{"compound": "wurtzite indium monophosphide", "system": "under uniaxial strain of -0.75% in the [11̄00] direction", "method": "HSE06 hybrid DFT", "V/N [A^3/atom]": 25.6, "experimental value": "unstrained InP (F-43m): volume 25.27 Å³/atom (diffraction)"}
{"compound": "DyCu4Au", "space_group": "F-43m", "system": "(111) surface, ending in Au over Cu", "method": "r2SCAN meta-GGA", "work function Φ [eV]": 4.55}
{"compound": "SiC", "system": "Cu migration by the interstitial mechanism, 3C, charge +1", "method": "r2SCAN meta-GGA", "remark": "this method missed its lab check", "migration barrier in all three dimensions [eV]": 1.72}
{"compound": "Ba2Zn6Sn3", "space_group": "P-62m", "method": "r2SCAN meta-GGA", "ρλ product along the least favorable axis [×10⁻¹⁶ Ω m²]": 78.6}
{"compound": "L21 TaCo₂Ga", "method": "BEEF-vdW", "net magnetization [Bohr magnetons per atom]": 0.50}
{"compound": "CsPb26Se26Br", "space_group": "Fm-3m", "system": "(210) surface", "method": "r2SCAN meta-GGA", "remark": "perhaps lowered by a distortion", "γ_surf [J m-2]": 0.26}
{"compound": "Au₄Zn₂In", "space_group": "R3̄m", "method": "r2SCAN meta-GGA", "Re εr at 633 nm wavelength": -25, "imaginary permittivity ε″ at 633 nm": 12}
{"compound": "gamma-titanium monoaluminide", "space_group": "P4/mmm", "method": "HSE06 hybrid DFT", "average DOS within approximately ±0.4 eV of the Fermi level [states/eV per atom]": 0.580}
{"compound": "NbV₄Ni₄P₄", "space_group": "I4/m", "method": "r2SCAN meta-GGA", "V/N [A^3/atom]": 12.1}
{"compound": "YGaTeO₆", "space_group": "P3̄1c", "system": "evaluated at temperature T = 300 K", "method": "r2SCAN meta-GGA", "κph [W m⁻¹ K⁻¹]": 11, "isotopically pure lattice thermal conductivity [W m⁻¹ K⁻¹]": 11, "phonon thermal conductivity κph in grains of size 100 nm [W m⁻¹ K⁻¹]": 6.6, "thermal diffusivity of the lattice [mm²/s]": 4.3, "heat capacity at constant volume (Cv) [MJ/(m³ K)]": 2.49, "heat-capacity-weighted phonon–phonon linewidth in per cent of frequency": 1.2}
{"compound": "SrGa2Bi", "space_group": "P4/mmm", "system": "on the lattice of SrSn2Bi", "method": "GGA-PBEsol", "lowest Γ-point phonon frequency excluding acoustic modes (imaginary reported as negative) [cm⁻¹]": -61.63}
{"compound": "GaAs/Al₀.₂₅Ga₀.₇₅As₀.₆₂₅Sb₀.₃₇₅ heterojunction, strained to GaAs (001)", "method": "HSE06 + spin-orbit coupling", "ΔEc (second layer relative to the first layer) [eV]": 0.305, "ΔEv (first layer relative to the second layer) [eV]": -0.429, "theoretical energy gap of the first layer [eV]": 1.30, "theoretical energy gap of the second layer [eV]": 1.18}
{"compound": "Pd2In2Bi", "space_group": "P4/mbm", "method": "r2SCAN meta-GGA", "shear modulus of elasticity [GPa]": 27.1, "tensile modulus [GPa]": 74.5, "Poisson's ratio ν": 0.38, "ρ [g/cm3]": 10.6, "bulk modulus of elasticity [GPa]": 101, "universal anisotropic index": 0.30}
{"compound": "HfTi₄Ru", "space_group": "C2/m", "method": "r2SCAN meta-GGA", "occupation n_5d per Hf atom": 3.1, "centre of gravity of the occupied Hf 5d states with respect to the Fermi energy [eV]": -1.89, "occupation n_3d per Ti atom": 2.9, "centre of gravity of the occupied Ti 3d states with respect to the Fermi energy [eV]": -1.48, "occupation n_4d per Ru atom": 7.4, "centre of gravity of the occupied Ru 4d states with respect to the Fermi energy [eV]": -2.85}
{"compound": "Ba2AgBi", "space_group": "P4/mmm", "method": "r2SCAN+rVV10", "formation energy from the elements [eV/atom]": -0.71}
{"compound": "NdSe(100) with a Nb₄O₅(101) overlayer", "method": "r2SCAN+rVV10", "W_sep [J m-2]": 2.01, "shortest interatomic distance across the interface [Å]": 2.34, "contact potential [eV]": 0.77}
{"compound": "LuZr2NiPt2Sn2Bi", "space_group": "C2221", "method": "r2SCAN meta-GGA", "ρ [g/cm3]": 10.70, "formation energy with respect to competing phases [meV per atom]": 21, "energy of cohesion [eV/atom]": 5.48}
{"compound": "Mn₄SnTe₈", "space_group": "R3̄m", "method": "r2SCAN+rVV10", "DOS at EF [per eV per atom]": 0.41}
{"compound": "SmIr₂Si₂", "space_group": "I4/mmm", "system": "dilute B_{Si} defect", "method": "r2SCAN meta-GGA", "remark": "with a chemical potential of -1.43 eV for the replaced atom", "solution enthalpy referenced to the pure solute element [eV]": -0.12}
{"compound": "Y₂Ta₂GeSi", "space_group": "P4mm", "method": "GGA-PBEsol", "formation energy from the elements [eV/atom]": -0.65}
{"compound": "BaCa₂In₆O₁₂", "space_group": "P6̄", "method": "r2SCAN meta-GGA", "bulk modulus B0 [GPa]": 150}
{"compound": "Zr₂TiNi₄P₄", "space_group": "Pm", "method": "r2SCAN meta-GGA", "minimum Ni–P interatomic distance [Å]": 2.25, "minimum Ti–P interatomic distance [Å]": 2.43, "minimum Zr–P interatomic distance [Å]": 2.65}
{"compound": "Ca₃Mg₂Cu₂Sb₄", "space_group": "P3̄m1", "system": "(101̄1) surface, outermost layer Cu, subsurface Sb, Ca, Mg and Sb, from the bulk band edges", "method": "r2SCAN+rVV10", "surface electron affinity (EA) [eV]": 3.16}
{"compound": "K2CuAs", "space_group": "Cmcm", "method": "r2SCAN+rVV10", "minimum Cu–As interatomic distance [Å]": 2.32, "closest K–K contact distance [Å]": 3.36}